Simulation summary

* TaWZr₂S₈ (space group P3m1): r2SCAN-L (remark: doubtful: it includes the strain energy of another functional's geometry) energy of formation -1.23 eV/atom
* Ca₃ZnGa (space group Cmcm): r2SCAN energy of formation -0.32 eV/atom
* ZrNi₅B₂ (space group Immm): r2SCAN energy of formation -0.46 eV/atom
* Mn3Cr(PO4)4 (space group P-1): r2SCAN+U energy of formation -2.37 eV/atom
* Fe₇Si (space group I4/mmm): BEEF-vdW energy of formation -0.15 eV/atom
* RhAl₀.₂₃₃Zn₀.₇₆₇ (space group Pm3̄m), random-alloy phase: r2SCAN energy of formation -0.64 eV/atom
* Sr₃Au₄ (space group R3̄): r2SCAN energy of formation -0.79 eV/atom
* HfV4In (space group F-43m): r2SCAN energy of formation 0.00 eV/atom
* Sc₂OSe₂ (space group C2/m): r2SCAN energy of formation -2.56 eV/atom
* Li₂AuGeTe₄ (space group I4̄2m): r2SCAN+rVV10 energy of formation -0.37 eV/atom
* MgHfGa₆ (space group P4/mmm): r2SCAN energy of formation -0.19 eV/atom
* Ti₀.₄₇₆Zr₁.₅₂₄Cu (space group I4/mmm), random-alloy phase: r2SCAN energy of formation -0.10 eV/atom
* K4Mg4As2BiSb (space group I4mm): PBEsol energy of formation -0.60 eV/atom
* BeCdSeTe (space group Cc): r2SCAN energy of formation -0.64 eV/atom
* SrAl₂Te₄ (space group I422): SCAN (remark: doubtful: it includes the strain energy of another functional's geometry) energy of formation -0.95 eV/atom
* LaTa₄O₁₂ (space group Im3̄m): r2SCAN energy of formation -3.07 eV/atom
* pucherite (bismuth vanadate): r2SCAN+U energy of formation -2.04 eV/atom
* Ca₂Rh₂Sn (space group C2/c): r2SCAN energy of formation -0.66 eV/atom
* anticotunnite magnesium silicide: PBEsol energy of formation -0.12 eV/atom; vs measured: Mg2Si (Fm-3m): formation enthalpy = -67 kJ/mol
* TiRhZn (space group P3̄m1): r2SCAN+rVV10 energy of formation -0.64 eV/atom
* Sr2Cu2CoO2Se2 (space group I4/mmm): r2SCAN+rVV10 energy of formation -1.55 eV/atom
* PtNi₄ (space group I4/mmm): r2SCAN+rVV10 energy of formation 0.00 eV/atom
* Tl₂SrUBr₈ (space group P1̄): r2SCAN+U energy of formation -1.59 eV/atom
* InB₃N₃As (space group P3m1): BEEF-vdW energy of formation 0.05 eV/atom
* Ho₃N₂Se (space group P6₃/mmc): r2SCAN energy of formation -1.99 eV/atom
* WNi₃In₂ (space group P4/mmm): SCAN+rVV10 energy of formation 0.03 eV/atom
* HfZrTaNbSn₂ (space group Ama2): BLYP (remark: doubtful: it includes the strain energy of another functional's geometry) energy of formation -0.13 eV/atom
* ordered In₀.₈Ga₀.₂P (space group Imm2): vdW-DF3-opt2 (remark: doubtful: it includes the strain energy of another functional's geometry) energy of formation -0.22 eV/atom
* C₇H₁₃Cl₃HgN₂ (space group Cc): r2SCAN+rVV10 energy of formation -0.28 eV/atom
* ZrNCl (zirconium nitride chloride) (space group R3̄m): r2SCAN+rVV10 energy of formation -2.19 eV/atom
* ScSeCl (space group F-43m): HSE06 energy of formation -1.77 eV/atom
* AgSbN2 (space group I-42d): r2SCAN energy of formation 0.63 eV/atom